DFT results

formula & symmetry & theory & remark & result & measured \\
\hline
Mn5Ga3 & Cmmm & DFT (r2SCAN) & - & largest atomic moment 3.54 μB; magnetisation 0.00 T; size of the spin polarisation at Fermi level 0.00 %; lead of parallel spins over the best other order -62 meV per magnetic atom & - \\
U$_{4}$Os$_{7}$Ge$_{6}$ & Im$\bar{3}$m & DFT (r2SCAN) & - & largest atomic moment 1.82 μB; magnetisation 0.29 T; size of the spin polarisation at Fermi level 63 %; lead of parallel spins over the best other order 33 meV per magnetic atom & - \\
GdTa$_{3}$O$_{9}$ & Pnma & DFT (r2SCAN) & the magnetic order is undecided & largest atomic moment 6.89 μB; magnetisation 0.00 T; lead of parallel spins over the best other order 0.0 meV per magnetic atom & - \\
Cs4Mn15S21 & C2/m & DFT (r2SCAN) & - & largest atomic moment 4.09 μB; magnetisation 0.00 T; size of the spin polarisation at Fermi level 0.00 %; lead of parallel spins over the best other order -19 meV per magnetic atom & - \\
Cd$_{24}$Zn$_{7}$CoO$_{32}$ & Cm & DFT (r2SCAN) & the magnetic order is undecided & largest atomic moment 2.60 μB; magnetisation 0.04 T; size of the spin polarisation at Fermi level 82 %; lead of parallel spins over the best other order 0.0 meV per magnetic atom & - \\
Ti2Mo3Al5 & R-3m & DFT (r2SCAN) & - & largest atomic moment 1.13 μB; magnetisation 0.23 T; size of the spin polarisation at Fermi level 20 %; lead of parallel spins over the best other order 4 meV per magnetic atom & - \\
Sr$_{2}$CrOsO$_{6}$ & P4/nnc & r²SCAN+U & - & largest atomic moment 2.26 μB; magnetisation 0.00 T; lead of parallel spins over the best other order -239 meV per magnetic atom & Sr2CrOsO6 (R-3): ordered moment 2.03 μB (for Cr, give or take 0.3, at 2 K, by neutron diffraction, on a powder); Sr2CrOsO6 (R-3): saturation moment per atom 0.022 μB (polycrystal, 4.5 K, vibrating-sample magnetometry up to 35 T) \\
LaCoHf$_{2}$N$_{4}$ & P$\bar{3}$m1 & DFT (r2SCAN) & the magnetic order is undecided & largest atomic moment 1.94 μB; magnetisation 0.00 T; size of the spin polarisation at Fermi level 0.00 %; lead of parallel spins over the best other order -2 meV per magnetic atom & - \\
CoPbGe & F-43m & DFT (r2SCAN) & - & largest atomic moment 0.80 μB; magnetisation 0.00 T; size of the spin polarisation at Fermi level 0.00 %; lead of parallel spins over the best other order -7 meV per magnetic atom & - \\
SrTaSO$_{7}$ & P$\bar{1}$ & DFT (r2SCAN) & the magnetic order is undecided & largest atomic moment 0.56 μB; magnetisation 0.04 T; lead of parallel spins over the best other order 0.0 meV per magnetic atom & - \\
L12-ordered CrPt$_{3}$ & - & DFT (r2SCAN) & the magnetic order is undecided & largest atomic moment 3.14 μB; magnetisation 0.00 T; size of the spin polarisation at Fermi level 0.00 %; lead of parallel spins over the best other order -5 meV per magnetic atom & ordered moment 2.88 μB (for Cr, polarized neutron diffraction), net moment 0.63 μB/atom (from the magnetisation, on an annealed alloy) \\
Mn$_{6}$TeO$_{12}$ & R$\bar{3}$ & hybrid DFT (HSE06) & - & largest atomic moment 3.29 μB; magnetisation 0.00 T; lead of parallel spins over the best other order -24 meV per magnetic atom & - \\